{"formula": "intermetallic Ti₆IrCo", "sg": "I4/mmm, #139", "xc": "DFT-r2SCAN", "V/N [A^3/atom]": 15.6}
{"formula": "CaMgSn2", "sg": "P4/mmm", "xc": "DFT-r2SCAN", "V/N [A^3/atom]": 25.3}
{"formula": "intermetallic Y₆Mg₂₃", "sg": "Fm3̄m, #225", "xc": "DFT-r2SCAN", "V/N [A^3/atom]": 24.8}
{"formula": "Rb2NaVCl6", "sg": "Fm-3m", "xc": "r²SCAN+U+rVV10", "V/N [A^3/atom]": 25.8}
{"formula": "Rb2LiSb", "sg": "Cmcm", "xc": "DFT-PBEsol", "V/N [A^3/atom]": 38.1}
{"formula": "SnZr2STe4Se", "sg": "Cm", "xc": "DFT-PBEsol", "V/N [A^3/atom]": 28.0}
{"formula": "intermetallic Ag₆Cu", "sg": "R3̄, #148", "xc": "GFN1-xTB (tight binding)", "V/N [A^3/atom]": 18.3}
{"formula": "hexagonal WO₃", "sg": "P6/mmm, #191", "xc": "DFT-r2SCAN", "V/N [A^3/atom]": 14.9, "measured": "volume 14.99 Å³/atom (diffraction)"}
{"formula": "Cu3NbSeS3", "sg": "R3m", "xc": "DFT-r2SCAN", "V/N [A^3/atom]": 21.1}
{"formula": "CdMn2SnO6", "sg": "R3", "xc": "r²SCAN+U", "V/N [A^3/atom]": 11.5}
{"formula": "Y6AlGaSe4", "sg": "C2/m", "xc": "DFT-HSE06", "V/N [A^3/atom]": 24.7}
{"formula": "RhAsSe", "sg": "P213", "case": "at 10 GPa", "xc": "OFR2", "V/N [A^3/atom]": 16.5}
{"formula": "Ca5Cu2Zn", "sg": "I4/mcm", "xc": "DFT-r2SCAN", "V/N [A^3/atom]": 27.7}
{"formula": "Sr₂Sb₂Se₅", "sg": "Ima2, #46", "xc": "r²SCAN+rVV10", "V/N [A^3/atom]": 31.1}
{"formula": "intermetallic Ti₃Mo", "sg": "Fm3̄m, #225", "xc": "DFT-r2SCAN", "remark": "doubtful", "V/N [A^3/atom]": 16.6}
{"formula": "intermetallic MoPt", "sg": "Pmma, #51", "case": "+0.5% uniaxial strain along [100]", "xc": "MS0", "V/N [A^3/atom]": 14.9}